Computed values

compound, space group, theory, result, measured
hafnium cobalt boride (HfCo5B2), #71, DFT (r2SCAN), energy above the convex hull 158 meV per atom; cohesive energy Ec 5.54 eV per atom; total density of states (TDOS) at EF 0.59 per eV per atom; γ_bare 11.12 mJ/(mol K²); ρ_calc 9.81 g/cc; formation energy per atom including spin-orbit coupling -0.243 eV per atom, -
yttrium neptunium phosphide (Y4NpP5), #71, DFT (r2SCAN), energy above the convex hull 0.0 meV per atom; cohesive energy Ec 5.58 eV per atom; total density of states (TDOS) at EF 0.11 per eV per atom; γ_bare 2.6 mJ/(mol K²); ρ_calc 5.37 g/cc; formation energy per atom including spin-orbit coupling -1.799 eV per atom, -
AsBaO6Pd, #149, DFT (r2SCAN), energy above the convex hull 111 meV per atom; cohesive energy Ec 4.33 eV per atom; total density of states (TDOS) at EF 0.25 per eV per atom; γ_bare 5.22 mJ/(mol K²); ρ_calc 5.32 g/cc, -
potassium lithium platinum oxide (KLi6PtO6), #166, DFT (r2SCAN), energy above the convex hull 0.0 meV per atom; cohesive energy Ec 4.04 eV per atom; total density of states (TDOS) at EF 0.36 per eV per atom; γ_bare 12.0 mJ/(mol K²); ρ_calc 4.51 g/cc; formation energy per atom including spin-orbit coupling -1.695 eV per atom, -
Ba5Ga2Ge7, C2/m, DFT (r2SCAN), energy above the convex hull 1 meV per atom; cohesive energy Ec 3.72 eV per atom; total density of states (TDOS) at EF 0.31 per eV per atom; γ_bare 10.1 mJ/(mol K²); ρ_calc 5.48 g/cc, -
Y3Zn intermetallic, #71, DFT (r2SCAN), energy above the convex hull 47 meV per atom; cohesive energy Ec 3.62 eV per atom; total density of states (TDOS) at EF 0.96 per eV per atom; γ_bare 9.08 mJ/(mol K²); ρ_calc 4.96 g/cc, -
Ag5Ga4 intermetallic, #139, DFT (r2SCAN), energy above the convex hull 101 meV per atom; cohesive energy Ec 2.77 eV per atom; total density of states (TDOS) at EF 0.32 per eV per atom; γ_bare 6.75 mJ/(mol K²); ρ_calc 8.70 g/cc, -
Mg3Rh3Ga2, Immm, DFT (r2SCAN), energy above the convex hull 90 meV per atom; cohesive energy Ec 3.93 eV per atom; total density of states (TDOS) at EF 0.21 per eV per atom; γ_bare 4.00 mJ/(mol K²); ρ_calc 7.21 g/cc, -
NiPt intermetallic, #139, DFT (r2SCAN), energy above the convex hull 51 meV per atom; cohesive energy Ec 5.25 eV per atom; total density of states (TDOS) at EF 0.83 per eV per atom; γ_bare 3.92 mJ/(mol K²); ρ_calc 16.03 g/cc; formation energy per atom including spin-orbit coupling -0.074 eV per atom, "NiPt (P4/mmm): formation enthalpy = -19 kJ/mol, or -0.096 eV/atom (298 K, calorimetry); Pt0.5Ni0.5 (alloy, disordered fcc, Fm-3m): Sommerfeld coefficient = 12.81 mJ/(mol K²) (polycrystal, disordered, low-temperature specific heat)"
lanthanum zinc germanide (LaZn2Ge), #123, DFT (r2SCAN), energy above the convex hull 334 meV per atom; cohesive energy Ec 2.99 eV per atom; total density of states (TDOS) at EF 0.39 per eV per atom; γ_bare 3.72 mJ/(mol K²); ρ_calc 6.55 g/cc, -
CaAu3Ga4 intermetallic, #123, DFT (r2SCAN), energy above the convex hull 9 meV per atom; cohesive energy Ec 3.42 eV per atom; total density of states (TDOS) at EF 0.34 per eV per atom; γ_bare 6.32 mJ/(mol K²); ρ_calc 9.48 g/cc; formation energy per atom including spin-orbit coupling -0.478 eV per atom, -
La8RuAg2 intermetallic, #12, DFT (r2SCAN), energy above the convex hull 45 meV per atom; cohesive energy Ec 4.12 eV per atom; total density of states (TDOS) at EF 1.07 per eV per atom; γ_bare 27.8 mJ/(mol K²); ρ_calc 6.84 g/cc, -
La2RhAu3Zn4 intermetallic, #115, DFT (r2SCAN), energy above the convex hull 50 meV per atom; cohesive energy Ec 3.55 eV per atom; total density of states (TDOS) at EF 0.53 per eV per atom; γ_bare 12.4 mJ/(mol K²); ρ_calc 10.24 g/cc; formation energy per atom including spin-orbit coupling -0.622 eV per atom, -
silver manganese chloride (Ag5MnCl12), #12, r²SCAN+rVV10, energy above the convex hull 40 meV per atom; cohesive energy Ec 2.69 eV per atom; total density of states (TDOS) at EF 0.19 per eV per atom; γ_bare 7.9 mJ/(mol K²); ρ_calc 4.07 g/cc, -
ScZr2Ir2 intermetallic, #63, DFT (r2SCAN), energy above the convex hull 105 meV per atom; cohesive energy Ec 6.73 eV per atom; total density of states (TDOS) at EF 0.46 per eV per atom; γ_bare 5.40 mJ/(mol K²); ρ_calc 11.09 g/cc; formation energy per atom including spin-orbit coupling -0.793 eV per atom, -
LaCrN2H, P4/mmm, DFT (r2SCAN), energy above the convex hull 90 meV per atom; cohesive energy Ec 4.82 eV per atom; total density of states (TDOS) at EF 0.21 per eV per atom; γ_bare 2.50 mJ/(mol K²); ρ_calc 6.71 g/cc, -
Ca6Pd5Zn intermetallic, #71, DFT (r2SCAN), energy above the convex hull 73 meV per atom; cohesive energy Ec 3.46 eV per atom; total density of states (TDOS) at EF 0.31 per eV per atom; γ_bare 8.6 mJ/(mol K²); ρ_calc 5.28 g/cc, -
barium rhodium gold nitride (Ba2RhAuN), #123, r²SCAN+rVV10, energy above the convex hull 0.0 meV per atom; cohesive energy Ec 4.50 eV per atom; total density of states (TDOS) at EF 0.39 per eV per atom; γ_bare 4.60 mJ/(mol K²); ρ_calc 7.99 g/cc; formation energy per atom including spin-orbit coupling -0.713 eV per atom, -
SbSn2Te, #166, r²SCAN+rVV10, energy above the convex hull 34 meV per atom; cohesive energy Ec 3.17 eV per atom; total density of states (TDOS) at EF 0.56 per eV per atom; γ_bare 5.32 mJ/(mol K²); ρ_calc 6.80 g/cc; formation energy per atom including spin-orbit coupling -0.109 eV per atom, -
strontium platinum arsenide (Sr2PtAs2), #12, r²SCAN+rVV10, energy above the convex hull 44 meV per atom; cohesive energy Ec 4.39 eV per atom; total density of states (TDOS) at EF 0.34 per eV per atom; γ_bare 3.95 mJ/(mol K²); ρ_calc 6.78 g/cc; formation energy per atom including spin-orbit coupling -1.154 eV per atom, -
strontium lanthanum manganese oxide (Sr2LaMn2O7), #107, r²SCAN+U, energy above the convex hull 21 meV per atom; total density of states (TDOS) at EF 0.08 per eV per atom; γ_bare 2.2 mJ/(mol K²); ρ_calc 5.92 g/cc, -
Pd5InAl intermetallic, #123, DFT (r2SCAN), energy above the convex hull 87 meV per atom; cohesive energy Ec 4.34 eV per atom; total density of states (TDOS) at EF 0.31 per eV per atom; γ_bare 5.11 mJ/(mol K²); ρ_calc 9.95 g/cc, -
Au2InTe, P4/mmm, DFT (r2SCAN), energy above the convex hull 129 meV per atom; cohesive energy Ec 2.99 eV per atom; total density of states (TDOS) at EF 0.37 per eV per atom; γ_bare 3.48 mJ/(mol K²); ρ_calc 11.2 g/cc; formation energy per atom including spin-orbit coupling -0.098 eV per atom, -
F3Mn2O, #12, r²SCAN+U, energy above the convex hull 47 meV per atom; total density of states (TDOS) at EF 0.13 per eV per atom; γ_bare 1.80 mJ/(mol K²); ρ_calc 4.19 g/cc, -